compound & symmetry & system & method & remark & result & experimental value \\
\hline
3C-silver & - & - & LDA & - & density of electronic states g(E) within roughly 0.2 eV on either side of the Fermi level 0.263 states/eV per atom; average v_F 14.19 10⁵ m/s; ħω_p (directional average) 9.200 eV; orientation-averaged ρλ product 8.363 10⁻¹⁶ Ω m² & plasma energy = 9 eV \\
B2 rhodium aluminide & - & external pressure of 3 GPa & rev-vdW-DF2 & - & density of electronic states g(E) within roughly 0.2 eV on either side of the Fermi level 0.255 states/eV per atom; average v_F 5.589 10⁵ m/s & - \\
fcc Ca & Fm-3m & +4.5% shear strain between [001] and [110] & PBEsol & - & density of electronic states g(E) within roughly 0.2 eV on either side of the Fermi level 1.209 states/eV per atom; ħω_p (directional average) 3.921 eV; orientation-averaged ρλ product 14.06 10⁻¹⁶ Ω m²; energy relative to the unstrained structure 3.590 meV/atom; shear stress 0.683 GPa & - \\
HfSTe & - & sheet, two layers, turned 180°, Te over Hf & LDA (VWN) & - & density of electronic states g(E) within roughly 0.2 eV on either side of the Fermi level 0.240 states/eV per atom & - \\
SiTiN2 & R-3m & - & SCAN & - & density of electronic states g(E) within roughly 0.2 eV on either side of the Fermi level 0.152 states/eV per atom; average v_F 4.069 10⁵ m/s & - \\
indium & I4/mmm & +0.5% biaxial strain parallel to (001) & PBEsol+SOC & - & density of electronic states g(E) within roughly 0.2 eV on either side of the Fermi level 0.440 states/eV per atom; average v_F 14.98 10⁵ m/s & - \\
TiNbMoAl & F-43m & on the lattice of TiNbMoRu & revPBE & doubtful & density of electronic states g(E) within roughly 0.2 eV on either side of the Fermi level 0.341 states/eV per atom & - \\
C15 Mo2Zr & Fd-3m & -1.2% biaxial strain parallel to (001) & RPBE & - & density of electronic states g(E) within roughly 0.2 eV on either side of the Fermi level 0.541 states/eV per atom & - \\
CuWMoAl & F-43m & - & PBE & - & density of electronic states g(E) within roughly 0.2 eV on either side of the Fermi level 0.536 states/eV per atom; average v_F 5.273 10⁵ m/s & - \\
rock-salt niobium carbide & - & - & r2SCAN & - & density of electronic states g(E) within roughly 0.2 eV on either side of the Fermi level 0.354 states/eV per atom; average v_F 8.444 10⁵ m/s; Hill-averaged shear modulus G_H 211.7 GPa; polycrystalline Young's modulus (Hill) 518.1 GPa; single-crystal elastic constant C11 678.2 GPa; single-crystal elastic constant C12 129.9 GPa & shear modulus = 188 GPa (B1, 300 K), Young's modulus = 580 GPa, C11 = 620 GPa (rock salt, single crystal), C12 = 200 GPa (rock salt, single crystal) \\
(111) fcc gold surface & - & 14.2 Å thick film & r2SCAN & - & density of electronic states g(E) within roughly 0.2 eV on either side of the Fermi level 0.279 states/eV per atom & - \\
AlB2-type magnesium diboride & P6/mmm & +0.8% uniaxial deformation along [0001] & LDA & - & density of electronic states g(E) within roughly 0.2 eV on either side of the Fermi level 0.235 states/eV per atom; average v_F 8.327 10⁵ m/s & - \\
IrRu & R-3m & in the RuNi lattice & rSCAN & - & density of electronic states g(E) within roughly 0.2 eV on either side of the Fermi level 0.728 states/eV per atom; average v_F 8.551 10⁵ m/s & - \\
A15 Nb3Ga & Pm-3n & - & r2SCAN & - & density of electronic states g(E) within roughly 0.2 eV on either side of the Fermi level 1.420 states/eV per atom & - \\
Co2LaB2 & I4/mmm & - & PBEsol & - & density of electronic states g(E) within roughly 0.2 eV on either side of the Fermi level 0.432 states/eV per atom; ħω_p (directional average) 3.922 eV; intraband plasma energy for polarisation parallel to the basal plane 3.582 eV; ħω_p,c 4.526 eV; orientation-averaged ρλ product 13.76 10⁻¹⁶ Ω m²; basal-plane ρλ 15.97 10⁻¹⁶ Ω m² & - \\
alpha-titanium & P63/mmc & +0.8% biaxial strain parallel to (0001) & AM05 & - & density of electronic states g(E) within roughly 0.2 eV on either side of the Fermi level 1.087 states/eV per atom; average v_F 2.710 10⁵ m/s; ħω_p (directional average) 3.943 eV; intraband plasma energy for polarisation parallel to the basal plane 3.952 eV; ħω_p,c 3.925 eV; orientation-averaged ρλ product 11.30 10⁻¹⁶ Ω m² & unstrained Ti (P63/mmc): plasma energy = 2.52 eV (Drude fit by eye to infrared optical constants) \\